Calculated properties

C2H10N2O6P2Zn2 [No. 14] by r2SCAN+rVV10 → ΔE_f -1.0 eV/atom
Cd3HgCl8 [No. 166], O substituting for Cl (O_Cl), Wyckoff site 18h, x = 0.16, y = 0.84, z = 0.58 by r2SCAN+rVV10 with HSE06 band edges → 300 K emission peak width (FWHM) for capture of a CBM electron by the 0 charge state 0.56 eV
ZnCu2SiTe2Se2 [No. 5] by r2SCAN + spin-orbit coupling (remark: The undoped crystal's own electrons and holes change the coefficient by 10 μV/K or more up to 10¹⁸ per cm³ at 600 K and up to 10¹⁹ at 900 K, and the second set's often at heavier doping and lower temperature too. Those values, of which some even have their sign reversed, hang on the gap, and on giving electrons and holes the same relaxation time. r2SCAN usually makes a gap too narrow. HSE06 gives these bands a gap of 1.24 eV) → ratio of electrical conductivity to relaxation time at 600 K without doping 0.0079 ×10¹⁸ per Ω m s, ratio of electrical conductivity to relaxation time at 900 K without doping 0.13 ×10¹⁸ per Ω m s
Mg4CdTe5 [P3m1] by r2SCAN + spin-orbit coupling → ratio of electrical conductivity to relaxation time at 900 K without doping 1.6e-05 ×10¹⁸ per Ω m s
Ag2NaAsS4 [No. 121] by HSE → theoretical E_g 2.1 eV
BaZrO3 [R-3c] by r²SCAN → static k value 53 [lab value: BaZrO3 (cubic perovskite, Pm-3m): static permittivity 36 (ceramic, 300 K, dielectric spectroscopy)]
zinc-blende GaSb, Si–Ga defect pair (Si_Sb–Ga_Sb) by r²SCAN → binding energy of the complex (Ga_Sb^{-2} + Si_Sb^{-1} → (Ga_Sb–Si_Sb)^{-3}, isolated defects minus complex) -0.43 eV
BiSb3Te6 [No. 8] by r2SCAN+rVV10 → vibrational contribution to the free energy at 50 K 14 meV per atom, vibrational contribution to the free energy at 100 K 5 meV per atom, vibrational contribution to the free energy at 200 K -28 meV per atom, vibrational contribution to the free energy at 298 K -74 meV per atom, vibrational contribution to the free energy at 600 K -258 meV per atom, vibrational contribution to the free energy at 1000 K -563 meV per atom
amorphous Sn63Ge27Zn10 oxide by r2SCAN+rVV10 (remark: a learned potential made the glass; this method failed its lab check; its conductivities tend to be low) → Allen–Feldman (AF) thermal conductivity at T = 300 K 0.749 W/m-K, α(300 K) 0.306 mm²/s
pyrite-type RuSe2 by r²SCAN → mean on-site interatomic force constant (IFC) for Ru 270 N/m, mean on-site interatomic force constant (IFC) for Se 210 N/m
non-crystalline O66.67Ge33.33, Ir substituting for Ge (Ir_Ge), E_F = E_VBM, μ_Ir = E(fcc Ir), μ_Ge = E(elemental Ge), energies per atom, average over sites by r²SCAN (remark: the same calculation in HSE06 failed its lab check; a learned potential made the glass) → defect formation energy (q = +1) 3.71 eV, defect formation energy (q = 0) 5.20 eV, defect formation energy (q = -1) 8.20 eV, defect formation energy (q = -2) 11.89 eV
In3Au2Ba2 [No. 12] by r²SCAN → C_abs/V of a small sphere in water (400–700 nm) 21 μm²/μm³, C_abs/V of a small sphere in water (700–1350 nm) 4.9 μm²/μm³
sulvanite-type Cu3TaSe4 [P-43m] by r2SCAN shifted to the HSE06 gap → optical absorption coefficient for vertical transitions at a wavelength of 589 nm 0.00 per μm, ideal PCE at 0.5 μm absorber thickness (direct transitions only) 3.3 %
PdRb2H6 [No. 225] by GGA-PBEsol → theoretical E_g 3.4 eV
Rb2Te2 [No. 55] by HSE → theoretical minimum direct band gap 1.09 eV, theoretical energy gap including spin-orbit interaction 0.96 eV
IrAu2Sn4 [C2/m] by r²SCAN → CIELAB lightness L* 81, CIELAB a* 0.00, yellowness (b*) 0.00, metric chroma C*_ab 1
ZnTiF6 [R-3], interstitial Ti, in the growth that favours it most by r2SCAN with HSE06 band edges (remark: further charges may be stable) → formation energy at the VBM for charge state 0 2.93 eV
BeCsH3 [No. 12] by r²SCAN → second-order elastic constant C44 4.6 GPa, second-order elastic constant C55 8.1 GPa, second-order elastic constant C66 6.7 GPa, second-order elastic constant C15 -6.8 GPa, second-order elastic constant C25 3.1 GPa, second-order elastic constant C35 -0.4 GPa
AlPdF6 [No. 2] by r²SCAN → second-order elastic constant C24 -32.0 GPa, second-order elastic constant C25 15.3 GPa, second-order elastic constant C26 -5.9 GPa, second-order elastic constant C34 7.4 GPa, second-order elastic constant C35 -6.7 GPa, second-order elastic constant C36 -5.4 GPa
CuNpO8Te2 [No. 2] by r2SCAN+rVV10 → theoretical minimum direct band gap 1.40 eV, theoretical energy gap including spin-orbit interaction 1.33 eV
Ta3Ti3C4N2 [No. 99] by PET-OMAD-S (machine-learned potential) → V/N 10 Å³ per atom
PbCa3Br6Cl2 [No. 12] by HSE → theoretical minimum direct band gap 4.62 eV, theoretical energy gap including spin-orbit interaction 3.86 eV, theoretical minimum vertical band gap in the presence of SOC 4.00 eV
MgP2O6 [No. 162] by HSE → theoretical minimum direct energy gap 8.608 eV
PbLi2F6 [No. 162] by r²SCAN → m_e* (∥ ab) 0.96 m0, electron effective mass along the c axis 0.89 m0
Sr4SbI5 [No. 12], 121Sb Mössbauer spectrum by r2SCAN+rVV10 → Sb isomer shift δ (vs. InSb) 1.61 mm/s, quadrupole coupling eQV_zz at the Sb site -0.76 mm/s, principal component of the electric field gradient at the antimony site 1.73 ×10²¹ V/m², asymmetry parameter of the electric field gradient at Sb 0.80
AuIrHf4(110) [No. 123], 9.1 Å thick layer by GGA-PBEsol → vacuum work function 4.0 eV
Ni2Tl2RbF7 [No. 139] by r2SCAN+U → V/N 15 Å³ per atom
SrP2 [No. 14], Ge substituting for P (Ge_P), Wyck. 4e, frac. coords [0.43, 0.6, 0.28] by r2SCAN with HSE06 band edges → number of singly occupied orbitals in the +1 charge state 0.00, number of singly occupied orbitals in the 0 charge state 1, number of singly occupied orbitals in the -1 charge state 0.00
HgCr2S4 [Fd-3m] by vdW-DF-cx → magnetization M 0.9 μB per atom [lab value: saturation moment per atom 0.764 μB (spinel)]
SnCs2I6 [No. 225], r2SCAN+rVV10 optimized structure by PBE0 → theoretical E_g 1.4 eV
BaZnMnTe3 [Cmcm] by r2SCAN+rVV10 → Néel temperature 28 K, mean-field estimate of the ordering temperature 74 K, θ_CW -74 K, energy span of the magnon dispersion 7.7 meV, maximum magnon velocity v_max 6.5 km s⁻¹
Ir2Si3 [No. 15] by r²SCAN → magnetization M 0.0 μB per atom